Simulation summary

DFT-PBEsol run on GeSe (germanium selenide), free-standing 2D crystal finished: ionisation energy = 4.3 eV
DFT (r2SCAN) run on FeGa2S4 (space group P-3m1) finished: E_f = -0.7 eV atom⁻¹
r²SCAN+rVV10 run on AuBiHgS3 (space group Cc, #9) finished: D_calc = 7.65 g/cm³, decomposition energy ΔE_d (compound minus competing phases) = 103 meV per atom, E_coh = 2.91 eV atom⁻¹
DFT (r2SCAN) run on KSb2(PO4)(SO4)2 (space group P-1) finished: net magnetization = 0.0 μ_B/atom
r²SCAN+rVV10 run on Na2SnCl4 (space group Cmmm) finished: D_calc = 2.81 g/cm³, decomposition energy ΔE_d (compound minus competing phases) = 57 meV per atom, E_coh = 3.26 eV atom⁻¹
r²SCAN+rVV10 run on BrCu2GaSe2 (space group I-4m2, #119) finished: volume = 22 Å^3/atom
DFT (r2SCAN) run on CaMnSn (space group P4/nmm, #129) finished: D_calc = 4.70 g/cm³, decomposition energy ΔE_d (compound minus competing phases) = -43 meV per atom, E_coh = 3.40 eV atom⁻¹
PBE run on Os(0001) at +2% strain, 400 °C, 10000 Pa (remark: counted from water less hydrogen) finished: O adsorbate energy = -0.21 eV
DFT (r2SCAN) run on C2SiTa (space group P-6m2, #187) finished: bulk resistivity × MFP, c direction = 8.681 10⁻¹⁶ Ω m²
r²SCAN+U run on KFe2Cr2O7 (space group P312) finished: computed E_gap = 0.3 eV
DFT-PBE run on AlB2-type yttrium diboride finished: D_calc = 5.06 g/cm³, decomposition energy ΔE_d (compound minus competing phases) = -4 meV per atom, E_coh = 6.14 eV atom⁻¹, electronic density of states at the Fermi level N(E_F) = 0.32 per eV per atom; vs lab value: density = 5.07 g/cm³ (AlB2 type, X-ray density)
r²SCAN+rVV10 run on WOBr3 (tungsten oxytribromide) (space group C2/m, #12) finished: computed E_g (direct) = 0.65 eV
DFT-PBE run on As4CuSr3Ta (space group C2, #5) finished: E_f = -0.8 eV atom⁻¹
DFT (r2SCAN) run on Na2Ba2OTe2 (space group I4/mmm) finished: clamped-ion permittivity ε_∞ computed with the r2SCAN functional = 4.80
DFT (r2SCAN) run on Al2SnTe4 (space group C2) finished: volume = 35 Å^3/atom
DFT-PBEsol run on ordered Sc0.5Al0.5N (space group P3m1, #156) finished: G_VRH = 62.51 GPa, polycrystalline Young's modulus (Hill) = 166.3 GPa, second-order elastic constant C11 = 271.4 GPa, second-order elastic constant C12 = 125.8 GPa, second-order elastic constant C13 = 133.1 GPa
DFT (r2SCAN) run on SrC4O4 (strontium squarate) (space group I4/mcm, #140) finished: total (electronic + ionic) dielectric constant = 7
DFT (r2SCAN) run on AlHSnSr (space group P63mc, #186) finished: net magnetization = 0.0 μ_B/atom
DFT-PBE run on GaIr (space group P213, #198) finished: incompressibility = 195 GPa
r²SCAN+rVV10 run on EuS2Sr (space group P4/mmm, #123) finished: E_f = -2.5 eV atom⁻¹
DFT (LDA) run on MgSSeSn (space group R3m, #160), (11-20) surface, film 5.9 angstroms in thickness finished: surface ionisation energy = 5.1 eV
r²SCAN+rVV10 with independent particles and HSE06's gap, where absorption reaches 1 per μm run on Cs2TeI2Cl4 (space group I4/mmm) (remark: by direct transitions alone, 0.25 eV above the indirect gap) finished: photon energy at α = 1 × 10⁴ cm⁻¹ = 2.45 eV
DFT (r2SCAN) run on Cu2NaS2 (space group I4/mmm, #139) finished: D_calc = 4.09 g/cm³, E_coh = 3.55 eV atom⁻¹, electronic density of states at the Fermi level N(E_F) = 0.596 per eV per atom
DFT-PBEsol run on Ni3Si (space group Pm-3m), at 6 GPa finished: volume = 10 Å^3/atom
mBJ run on AlN3ScY (space group P3m1, #156) finished: m_e* = 0.38 m0
DFT (r2SCAN) run on In2Ni3Se2 shandite finished: volume = 17 Å^3/atom
DFT (r2SCAN) run on KNb5O13 (space group Pbcm, #57) (remark: or more) finished: hole effective mass in the heaviest direction = 50 m0
rev-vdW-DF2 run on Cl5Cs3CuK (space group Imm2, #44) finished: E_f = -1.8 eV atom⁻¹
DFT-PBE run on DyGeTi (space group P4/nmm, #129) (remark: 4f moments left out) finished: largest atomic magnetic moment = 0.35 μ_B, spontaneous magnetization = 0.04 T, magnitude of the spin polarisation of the Fermi-level density of states = 22 %, E(lowest non-FM order) − E(FM) = 6 meV per magnetic atom; vs lab value: ordered moment = 9.4 μB (for Dy, give or take 0.2, at 2 K, by neutron diffraction, on a powder)
MACE-MPA-0 (machine-learned potential) run on ordered Zr0.5Hf0.5N (space group P-6m2, #187) finished: G_VRH = 150.2 GPa, polycrystalline Young's modulus (Hill) = 375.1 GPa, second-order elastic constant C11 = 462.8 GPa, second-order elastic constant C12 = 138.9 GPa, second-order elastic constant C13 = 131.9 GPa, second-order elastic constant C33 = 507.3 GPa
DFT-PBE run on WVC2 (space group P-6m2) finished: E_f = -0.2 eV atom⁻¹
r²SCAN+rVV10 run on Cl5LiZn2 (space group P21, #4) finished: total (electronic + ionic) dielectric constant = 5